In experiments on MoTe2 (P63/mmc), the thermal conductivity is 19 W/(m K) (single crystal, in the basal plane, 300 K, beam-offset TDTR) and the thermal conductivity is 2.5 W/(m K) (single crystal, along c, 300 K, TDTR). Calculations on 3R-molybdenum(IV) telluride (300 K) with r2SCAN+rVV10 yield a lattice contribution to the thermal conductivity parallel to a of 26 W/m·K, a lattice thermal conductivity along the b axis of 26 W/m·K and a c-axis lattice thermal conductivity of 2.0 W/m·K.

With r2SCAN+U, we obtain for CuCoO3 (space group R-3) (at 600 K) a lattice heat conductivity of 15 W/m·K, an isotope-pure lattice thermal conductivity (LTC) of 15 W/m·K, a lattice thermal conductivity at a crystallite size of 100 nm of 9.6 W/m·K, a lattice component of thermal diffusivity of 3.6 mm²/s, a volumetric heat capacity at constant volume of 4.20 MJ/(m³ K) and a heat-capacity-weighted anharmonic linewidth (% of frequency) of 1.3.

Calculations on TiB (space group Pnma) (at 600 K) with DFT-r2SCAN (remark: metallic, and in good metals electrons carry most of the heat; by r2SCAN, their part is 46 W/(m K) at 300 K; the lattice part leaves out scattering by electrons, so may be too high) yield a lattice contribution to the thermal conductivity parallel to a of 32 W/m·K, a lattice thermal conductivity along the b axis of 37 W/m·K and a c-axis lattice thermal conductivity of 27 W/m·K.

With r2SCAN+U, we obtain for manganese(II) tellurite (space group Pnma) (300 K) a lattice heat conductivity of 2.4 W/m·K, an isotope-pure lattice thermal conductivity (LTC) of 2.4 W/m·K, a lattice thermal conductivity at a crystallite size of 100 nm of 2.0 W/m·K, a lattice component of thermal diffusivity of 0.92 mm²/s, a volumetric heat capacity at constant volume of 2.57 MJ/(m³ K) and a heat-capacity-weighted anharmonic linewidth (% of frequency) of 4.4.

Calculations on Al3GaP4 (space group P-43m) (600 K) with DFT-r2SCAN yield a lattice heat conductivity of 21 W/m·K, an isotope-pure lattice thermal conductivity (LTC) of 21 W/m·K, a lattice thermal conductivity at a crystallite size of 100 nm of 11 W/m·K, a lattice component of thermal diffusivity of 11 mm²/s, a volumetric heat capacity at constant volume of 1.93 MJ/(m³ K) and a heat-capacity-weighted anharmonic linewidth (% of frequency) of 0.88.

With r2SCAN+rVV10, we obtain for Ba6TeSe2S3 (space group C2/m) (at 600 K) a lattice contribution to the thermal conductivity parallel to a of 1.7 W/m·K, a lattice thermal conductivity along the b axis of 1.7 W/m·K and a c-axis lattice thermal conductivity of 1.7 W/m·K.

Calculations on TiSmO3 (space group Pnma) (600 K) with r2SCAN+U yield a lattice heat conductivity of 3.3 W/m·K, an isotope-pure lattice thermal conductivity (LTC) of 3.3 W/m·K, a lattice thermal conductivity at a crystallite size of 100 nm of 2.7 W/m·K, a lattice component of thermal diffusivity of 1.0 mm²/s, a volumetric heat capacity at constant volume of 3.23 MJ/(m³ K) and a heat-capacity-weighted anharmonic linewidth (% of frequency) of 4.4.

Calculations on Ba2SrIn2As4 (space group C2/m) (at 300 K) with r2SCAN+rVV10 yield a lattice heat conductivity of 1.6 W/m·K, an isotope-pure lattice thermal conductivity (LTC) of 1.6 W/m·K, a lattice thermal conductivity at a crystallite size of 100 nm of 1.2 W/m·K, a lattice component of thermal diffusivity of 1.2 mm²/s, a volumetric heat capacity at constant volume of 1.35 MJ/(m³ K) and a heat-capacity-weighted anharmonic linewidth (% of frequency) of 2.2.

Calculations on Ba6N2Te3 (space group R-3c) (300 K) with r2SCAN+rVV10 yield a lattice contribution to the thermal conductivity parallel to a of 0.80 W/m·K, a lattice thermal conductivity along the b axis of 0.80 W/m·K and a c-axis lattice thermal conductivity of 1.1 W/m·K.

With r2SCAN+U, we obtain for Ta2TiO6 (space group P42/mnm) (300 K) a lattice contribution to the thermal conductivity parallel to a of 8.2 W/m·K, a lattice thermal conductivity along the b axis of 8.2 W/m·K and a c-axis lattice thermal conductivity of 6.0 W/m·K.

Calculations on Sc2MnTeO8 (space group Cmmm) (600 K) with r2SCAN+U yield a lattice contribution to the thermal conductivity parallel to a of 9.7 W/m·K, a lattice thermal conductivity along the b axis of 6.9 W/m·K and a c-axis lattice thermal conductivity of 13 W/m·K.

With r2SCAN+rVV10, we obtain for AgSe3I (space group Pmna) (300 K) a lattice contribution to the thermal conductivity parallel to a of 0.43 W/m·K, a lattice thermal conductivity along the b axis of 0.33 W/m·K and a c-axis lattice thermal conductivity of 0.61 W/m·K.

With DFT-r2SCAN, we obtain for CuMgAs2O7 (space group P21/c) (at 300 K) a lattice contribution to the thermal conductivity parallel to a of 2.5 W/m·K, a lattice thermal conductivity along the b axis of 2.6 W/m·K and a c-axis lattice thermal conductivity of 2.5 W/m·K.

Calculations on WCrF6 (space group R-3) (300 K) with r2SCAN+U yield a lattice heat conductivity of 9.2 W/m·K, an isotope-pure lattice thermal conductivity (LTC) of 9.2 W/m·K, a lattice thermal conductivity at a crystallite size of 100 nm of 6.3 W/m·K, a lattice component of thermal diffusivity of 3.5 mm²/s, a volumetric heat capacity at constant volume of 2.62 MJ/(m³ K) and a heat-capacity-weighted anharmonic linewidth (% of frequency) of 2.3.

Calculations on NdEr3S6 (space group P21/m) (at 300 K) with DFT-r2SCAN yield a lattice contribution to the thermal conductivity parallel to a of 2.5 W/m·K, a lattice thermal conductivity along the b axis of 4.5 W/m·K and a c-axis lattice thermal conductivity of 3.5 W/m·K.

With r2SCAN+U, we obtain for bismuth nickel oxide (space group P-1) (600 K) a lattice heat conductivity of 1.8 W/m·K, an isotope-pure lattice thermal conductivity (LTC) of 1.8 W/m·K, a lattice thermal conductivity at a crystallite size of 100 nm of 1.5 W/m·K, a lattice component of thermal diffusivity of 0.54 mm²/s, a volumetric heat capacity at constant volume of 3.32 MJ/(m³ K) and a heat-capacity-weighted anharmonic linewidth (% of frequency) of 6.2.

Calculations on ScBiSe3 (space group P21/m) (600 K) with r2SCAN+rVV10 yield a lattice contribution to the thermal conductivity parallel to a of 0.83 W/m·K, a lattice thermal conductivity along the b axis of 1.4 W/m·K and a c-axis lattice thermal conductivity of 0.72 W/m·K.

In experiments on Cu2SiS3 (Cc), the thermal conductivity is 1.2 W/(m K) (low-temperature allotrope, polycrystal, 298 K). With DFT-r2SCAN, we obtain for monoclinic Cu2SiS3 (space group Cc) (at 300 K) a lattice contribution to the thermal conductivity parallel to a of 4.9 W/m·K, a lattice thermal conductivity along the b axis of 4.3 W/m·K and a c-axis lattice thermal conductivity of 4.8 W/m·K.

Calculations on WHoB4 (space group Pbam) (600 K) with DFT-r2SCAN yield a lattice contribution to the thermal conductivity parallel to a of 15 W/m·K, a lattice thermal conductivity along the b axis of 13 W/m·K and a c-axis lattice thermal conductivity of 18 W/m·K.

With r2SCAN+U, we obtain for MnZrAs2O8 (space group I-4m2) (600 K) a lattice contribution to the thermal conductivity parallel to a of 3.3 W/m·K, a lattice thermal conductivity along the b axis of 3.3 W/m·K and a c-axis lattice thermal conductivity of 4.1 W/m·K.

When SrMoO4 (I41/a) is measured, the thermal conductivity is 4.2 W/(m K) (tetragonal, single crystal, along c, 300 K). Calculations on tetragonal strontium molybdate(VI) (300 K) with DFT-r2SCAN yield a lattice heat conductivity of 3.7 W/m·K, an isotope-pure lattice thermal conductivity (LTC) of 3.8 W/m·K, a lattice thermal conductivity at a crystallite size of 100 nm of 2.9 W/m·K, a lattice component of thermal diffusivity of 1.7 mm²/s, a volumetric heat capacity at constant volume of 2.16 MJ/(m³ K) and a heat-capacity-weighted anharmonic linewidth (% of frequency) of 2.1.

With DFT-r2SCAN, we obtain for PdLi2O2 (space group Immm) (600 K) a lattice contribution to the thermal conductivity parallel to a of 16 W/m·K, a lattice thermal conductivity along the b axis of 5.7 W/m·K and a c-axis lattice thermal conductivity of 6.8 W/m·K.

With DFT-r2SCAN, we obtain for AlRhRuTi (space group F-43m) (300 K) a lattice heat conductivity of 34 W/m·K, an isotope-pure lattice thermal conductivity (LTC) of 38 W/m·K, a lattice thermal conductivity at a crystallite size of 100 nm of 20 W/m·K, a lattice component of thermal diffusivity of 13 mm²/s, a volumetric heat capacity at constant volume of 2.68 MJ/(m³ K) and a heat-capacity-weighted anharmonic linewidth (% of frequency) of 0.29.

Calculations on MgCdSe2 (space group Pmc21) (at 300 K) with r2SCAN+rVV10 yield a lattice heat conductivity of 5.2 W/m·K, an isotope-pure lattice thermal conductivity (LTC) of 5.4 W/m·K, a lattice thermal conductivity at a crystallite size of 100 nm of 2.9 W/m·K, a lattice component of thermal diffusivity of 3.7 mm²/s, a volumetric heat capacity at constant volume of 1.43 MJ/(m³ K) and a heat-capacity-weighted anharmonic linewidth (% of frequency) of 1.2.

Calculations on PdF2-type magnesium difluoride (600 K) with DFT-r2SCAN yield a lattice heat conductivity of 5.1 W/m·K, an isotope-pure lattice thermal conductivity (LTC) of 5.1 W/m·K, a lattice thermal conductivity at a crystallite size of 100 nm of 4.7 W/m·K, a lattice component of thermal diffusivity of 1.3 mm²/s, a volumetric heat capacity at constant volume of 3.91 MJ/(m³ K) and a heat-capacity-weighted anharmonic linewidth (% of frequency) of 4.1.

Calculations on AlMnGd3S7 (space group P63) (600 K) with DFT-r2SCAN yield a lattice heat conductivity of 0.99 W/m·K, an isotope-pure lattice thermal conductivity (LTC) of 1.0 W/m·K, a lattice thermal conductivity at a crystallite size of 100 nm of 0.83 W/m·K, a lattice component of thermal diffusivity of 0.52 mm²/s, a volumetric heat capacity at constant volume of 1.91 MJ/(m³ K) and a heat-capacity-weighted anharmonic linewidth (% of frequency) of 5.3.

With r2SCAN+U, we obtain for ScFeAg2O4 (space group P-3m1) (300 K) a lattice heat conductivity of 20 W/m·K, an isotope-pure lattice thermal conductivity (LTC) of 20 W/m·K, a lattice thermal conductivity at a crystallite size of 100 nm of 12 W/m·K, a lattice component of thermal diffusivity of 7.6 mm²/s, a volumetric heat capacity at constant volume of 2.55 MJ/(m³ K) and a heat-capacity-weighted anharmonic linewidth (% of frequency) of 2.2.

With r2SCAN+U, we obtain for Sr3Ni2O6 (space group R-3c) (at 300 K) a lattice heat conductivity of 5.0 W/m·K, an isotope-pure lattice thermal conductivity (LTC) of 5.0 W/m·K, a lattice thermal conductivity at a crystallite size of 100 nm of 3.4 W/m·K, a lattice component of thermal diffusivity of 1.9 mm²/s, a volumetric heat capacity at constant volume of 2.65 MJ/(m³ K) and a heat-capacity-weighted anharmonic linewidth (% of frequency) of 2.5.

With r2SCAN+U, we obtain for Cr2SrF6 (space group C2/m) (300 K) a lattice contribution to the thermal conductivity parallel to a of 1.4 W/m·K, a lattice thermal conductivity along the b axis of 1.9 W/m·K and a c-axis lattice thermal conductivity of 1.7 W/m·K.

With DFT-r2SCAN, we obtain for Ca2TiSnSi2O10 (space group P-1) (at 300 K) a lattice contribution to the thermal conductivity parallel to a of 2.9 W/m·K, a lattice thermal conductivity along the b axis of 3.1 W/m·K and a c-axis lattice thermal conductivity of 2.3 W/m·K.

Experimentally, InGeTe3 (R-3) has a thermal conductivity of 0.75 W/(m K) (polycrystal, 95% dense, 295 K, laser flash) and a thermal conductivity of 0.78 W/(m K) (polycrystal, 295 K, laser flash with Dulong-Petit heat capacity). Calculations on InGeTe3 (space group R-3) (300 K) with r2SCAN+rVV10 yield a lattice contribution to the thermal conductivity parallel to a of 2.2 W/m·K, a lattice thermal conductivity along the b axis of 2.2 W/m·K and a c-axis lattice thermal conductivity of 0.70 W/m·K.

Calculations on SnZnBa2S5 (space group Cmc21) (600 K) with r2SCAN+rVV10 yield a lattice heat conductivity of 0.85 W/m·K, an isotope-pure lattice thermal conductivity (LTC) of 0.86 W/m·K, a lattice thermal conductivity at a crystallite size of 100 nm of 0.72 W/m·K, a lattice component of thermal diffusivity of 0.53 mm²/s, a volumetric heat capacity at constant volume of 1.61 MJ/(m³ K) and a heat-capacity-weighted anharmonic linewidth (% of frequency) of 7.5.